Computed values

AlCa3Mg (space group #63) / r2SCAN meta-GGA / plasma frequency 3.43 eV / √⟨v_F²⟩ 4.70 ×10⁵ m/s / ρ_0λ product 20.9 ×10⁻¹⁶ Ω m² / smallest principal plasma frequency 3.32 eV / ħω_p (max) 3.63 eV / resistivity–mean free path product along the best axis 19.8 ×10⁻¹⁶ Ω m²
FrLiMgSe2 (space group I-4m2) / r2SCAN+rVV10 / density-of-states mass of conduction electrons 0.22 m_0 / effective density of states in the conduction band at room temperature 2.7e+18 cm^-3 / ΔE to next CB 1.02 eV / m_h* 2.4 m_0 / hole density-of-states effective mass 6.6 m_0 / valence-band effective DOS at room temperature 4.2e+20 cm^-3
O6SnTa2 (space group #12), p-type conduction / HSE06 with spin–orbit coupling / thermoelectric power at room temperature and a carrier density of 1e+18 cm⁻³ 648 uV/K / thermoelectric power at room temperature and a carrier density of 1e+19 cm⁻³ 450 uV/K / thermoelectric power at room temperature and a carrier density of 1e+20 cm⁻³ 257 uV/K / thermoelectric power at room temperature and a carrier density of 1e+21 cm⁻³ 90 uV/K
GdH6NaRb2 (space group #225) / r2SCAN+U, at the ground state's structure / Ce(III) 5d level depth below E_C (est.) 0.48 eV
Br2Cl4K2Rh (space group #139) / r2SCAN+rVV10 / electric field gradient V_zz at Br 38.7 ×10²¹ V/m² / electric field gradient asymmetry η at the bromine nucleus 0.00 / magnitude of e²qQ/h at the Br site 289 MHz / highest pure quadrupole resonance frequency of bromine 144 MHz / electric field gradient V_zz at Cl 19.7 ×10²¹ V/m² / electric field gradient asymmetry η at the chlorine nucleus 0.15
CrFe2Ni (space group #119) / r2SCAN meta-GGA / modulus of elasticity in shear 75.6 GPa / elastic modulus 195 GPa / Poisson coefficient 0.29 / volumetric mass density 7.89 g/cm^3 / K 155 GPa / universal anisotropy index A^U 1.7
Au2RuO5 (space group Imma) / r2SCAN meta-GGA / maximum on-site magnetic moment 0.58 μ_B / magnetization 0.00 T / energy advantage of parallel spin alignment over the best alternative arrangement -55 meV per magnetic atom
InNbTi6 (space group #200) / r2SCAN meta-GGA / modulus of elasticity in shear 39.1 GPa / elastic modulus 105 GPa / Poisson coefficient 0.34 / volumetric mass density 5.73 g/cm^3 / K 113 GPa / universal anisotropy index A^U 0.13
BaHfN2 (space group #129), T = 600 K / r2SCAN meta-GGA / 50% quantile of the κ_L-weighted phonon frequency distribution for a 100 nm grain size 95 1/cm / 90% quantile of the κ_L-weighted phonon frequency distribution for a 100 nm grain size 489 1/cm
IrF4 (space group P212121) / r2SCAN meta-GGA / Ir 5d PDOS per atom integrated over occupied states 6.5 / occupied Ir 5d band center relative to the valence band maximum -3.21 eV / F 2p PDOS per atom integrated over occupied states 5.5 / occupied F 2p band center relative to the valence band maximum -4.75 eV
AgV3O8 (space group P21/m), (100) surface, ending in O over V, from the bulk band edges / HSE06 hybrid DFT / surface electron affinity χ 5.25 eV
KNb3O8 (space group #63) / HSE06 hybrid DFT / calculated E_g^dir 4.26 eV / calculated band gap with SOC 4.13 eV [expt.: optical gap = 3.06 eV (solid-state synthesis, photocatalyst powder)]
BiVO(PO4) (space group P-1) / HSE06 hybrid DFT / largest unsigned sphere-projected magnetic moment among vanadium sites 2.26 μ_B
Al5Mn6Ti (space group #71) / r2SCAN meta-GGA / enthalpy of formation -0.31 eV per atom
garnet-type Ca3Ge3O12Rh2 / r2SCAN meta-GGA / convex hull distance ΔE_hull 0.0 meV per atom / cohesive energy (E_coh) 5.29 eV per atom / volumetric mass density 5.18 g/cm^3
Sr3AlHO4 (space group I4/mcm) / an estimate of Ce³⁺'s light (PBEsol ΔSCF and a learned potential's force constants) / Ce(III) luminescence Stokes shift (est.) 0.19 eV / estimated FWHM of each of the two Ce³⁺ emission bands at room temperature 210 meV